{"compound": "Ba2BiDyO6", "space_group": "Fm-3m", "system": "at 4 GPa", "method": "MACE-MPA-0 (machine-learned potential)", "atomic volume [Å³ per atom]": 16, "measured": "Ba2BiDyO6 (Fm-3m) at ambient pressure: volume 15.81 Å³/atom (diffraction)"}
{"compound": "Ge2STe", "space_group": "Pmc21", "method": "GGA-PBEsol", "atomic volume [Å³ per atom]": 29}
{"compound": "Bi8Te3", "space_group": "R-3m", "method": "optB86b-vdW", "atomic volume [Å³ per atom]": 35}
{"compound": "Au2C3Ti4", "space_group": "P-3m1", "method": "r2SCAN meta-GGA", "atomic volume [Å³ per atom]": 13}
{"compound": "B2Fe3", "space_group": "P4/mbm", "method": "GGA-PBEsol", "atomic volume [Å³ per atom]": 8}
{"compound": "Mn2B (dimanganese boride)", "space_group": "I4/mcm", "system": "+1.5% uniaxial strain along [100]", "method": "PET-OMAD-S (machine-learned potential)", "atomic volume [Å³ per atom]": 9, "measured": "unstrained Mn2B (I4/mcm): volume 9.29 Å³/atom (diffraction)"}
{"compound": "InSe2", "space_group": "C2/m", "method": "HSE06+D3", "atomic volume [Å³ per atom]": 25}
{"compound": "TiSiGe", "space_group": "P2/c", "system": "-4.5% biaxial strain in the (010) plane", "method": "GGA-PBEsol", "atomic volume [Å³ per atom]": 14}
{"compound": "In2Mg2Te5", "space_group": "P63/mmc", "system": "no spin", "method": "r²SCAN+rVV10", "atomic volume [Å³ per atom]": 32}
{"compound": "Ba4PoSe3", "space_group": "Pmmm", "method": "r²SCAN+rVV10", "atomic volume [Å³ per atom]": 38}
{"compound": "MoC (molybdenum monocarbide)", "space_group": "Cmcm", "system": "at 12 GPa", "method": "r²SCAN+SOC", "atomic volume [Å³ per atom]": 11}
{"compound": "N6Pa5Pu", "space_group": "C2/m", "method": "r2SCAN meta-GGA", "atomic volume [Å³ per atom]": 15}
{"compound": "AuRbS2Zn", "space_group": "Cmme", "method": "r2SCAN meta-GGA", "atomic volume [Å³ per atom]": 25}
{"compound": "As2KMg4P", "space_group": "P4/mmm", "system": "at 2 GPa", "method": "HSE06 hybrid DFT", "atomic volume [Å³ per atom]": 23}
{"compound": "GePRh", "space_group": "Pmn21", "method": "r2SCAN meta-GGA", "atomic volume [Å³ per atom]": 16}
{"compound": "Fe3Mn", "space_group": "P4/mmm", "method": "PET-OMat-S (machine-learned potential)", "atomic volume [Å³ per atom]": 11}
{"compound": "ScZrNi2", "space_group": "Cmmm", "method": "PET-OMat-S (machine-learned potential)", "atomic volume [Å³ per atom]": 16}
{"compound": "Hf2TiTe6", "space_group": "P-3m1", "system": "+2% biaxial strain in the (0001) plane", "method": "HSE06+D3(BJ)", "atomic volume [Å³ per atom]": 28}
{"compound": "C8H16N2O4", "space_group": "P21/c", "method": "r²SCAN+rVV10", "atomic volume [Å³ per atom]": 8}
{"compound": "SrFeO3 (strontium ferrate(IV))", "space_group": "P21/m", "method": "r²SCAN+U", "atomic volume [Å³ per atom]": 15}
{"compound": "Ge2Si7Sn3", "space_group": "P3m1", "system": "+2% biaxial strain in the (11-20) plane", "method": "r²SCAN+SOC", "atomic volume [Å³ per atom]": 25}
{"compound": "HgIn4P4S", "space_group": "R3m", "method": "GGA-PBEsol", "atomic volume [Å³ per atom]": 25}
{"compound": "Cu5InTe", "space_group": "P4/mmm", "method": "MACE-MPA-0 (machine-learned potential)", "atomic volume [Å³ per atom]": 16}
{"compound": "Se8Ti3V", "space_group": "R-3m", "method": "r²SCAN+rVV10", "atomic volume [Å³ per atom]": 22}